Simulation summary

According to r2SCAN, ThAuIn (F-43m) has a bulk elastic modulus of 97 GPa.

At the r2SCAN level, La2Ni3ZnSi4 (P-4m2) shows a bulk elastic modulus of 123 GPa.

According to r2SCAN, NbW4 (C2/m) has a bulk elastic modulus of 289 GPa.

According to r2SCAN, YGa6Al (P4/mmm) has a bulk elastic modulus of 68 GPa.

When ZnCO3 (R-3c) is measured, the bulk modulus is 124 GPa (compression equation of state). According to r2SCAN, ZnCO3 (Pnma) has a bulk elastic modulus of 129 GPa.

According to r2SCAN, Zr4InC2Sb (P-6m2) has a bulk elastic modulus of 132 GPa.

At the r2SCAN level, Zr4PdC2 (Cmcm) shows a bulk elastic modulus of 169 GPa.

At the r2SCAN level, Ca3Ni4In2 (C2/m) shows a bulk elastic modulus of 67 GPa.